Simulation summary

| crystal | space group | system | functional | result | measured |
|---|---|---|---|---|---|
| CdCrO4 | Cmcm | (112) surface, no spin | r2SCAN+rVV10 | surface energy 0.60 J m-2 | - |
| BaCe(CO₃)₂F | R3̄m | - | r2SCAN+U | mean Bader charge on barium atoms 1.72 e; mean Bader charge on cerium atoms 2.29 e; mean Bader charge on carbon atoms 2.36 e; mean Bader charge on oxygen atoms -1.32 e; mean Bader charge on fluorine atoms -0.82 e | - |
| LiYTe2 | I41/amd | - | HSEsol+SOC | minimum optical phonon frequency ω_min at the Γ point (imaginary modes negative) 48.72 cm⁻¹ | - |
| tin dioxide (SnO₂) | I4/m | in the PbO₂ lattice | DFT-HSE06 | minimum optical phonon frequency ω_min at the Γ point (imaginary modes negative) 78.55 cm⁻¹ | - |
| BaI₄(100) surface | P1̄ | 11.5 Å thick film | MS1 | surface ionisation energy 6.16 eV | - |
| LaCoTcO₆ | P312 | - | r2SCAN+U | effective mass of electrons 8.30 m_e | - |
| Ag₂PdF₄ | I4/mmm | - | DFT-r2SCAN | electron Fröhlich coupling constant 3.16; electron polaron binding energy Ep 87 meV; polaron effective mass m*p (electron) 1.3 m_e; hole Fröhlich coupling constant 5.85; average energy of the polar longitudinal-optic modes 26 meV | - |
| Sr₇Hf(BO₃)₆ | R3̄ | Sr-site Gd (Gd_Sr), on the 3a site, fractional coordinates 0, 0, 0 | r2SCAN with HSE06 band edges | FWHM at 300 K of the luminescence from hole capture by a centre of charge 0 0.77 eV | - |
| PdCrTe₃ | R3̄ | - | DFT-r2SCAN | maximum local spin magnetic moment μ_spin within a sphere 3.19 μ_B | - |
| LaPtI | P3̄m1 | two-dimensional crystal, thickness 1 layer | rVV10 | cleavage energy 0.29 J m-2 | - |
| SrBi₂O₆ | P3̄1m | under biaxial strain of +1.5% in the (101̄0) plane | DFT-HSE06 | lattice parameter c 5.473 Å; calculated density 6.839 g cm⁻³; mean nearest-neighbor separation 2.148 Å; shortest bond length from Sr to its first coordination sphere 2.588 Å; longest Sr–X distance (X = first-shell neighbor) 2.624 Å; perpendicular strain ε⊥ along the (101̄0) normal -1.116 % | unstrained SrBi2O6 (P-31m): a = 5.541, c = 5.34 Å (diffraction) |
| Ba₂P | Pnnm | - | GAM | atomic volume 47.3 Å3/atom | - |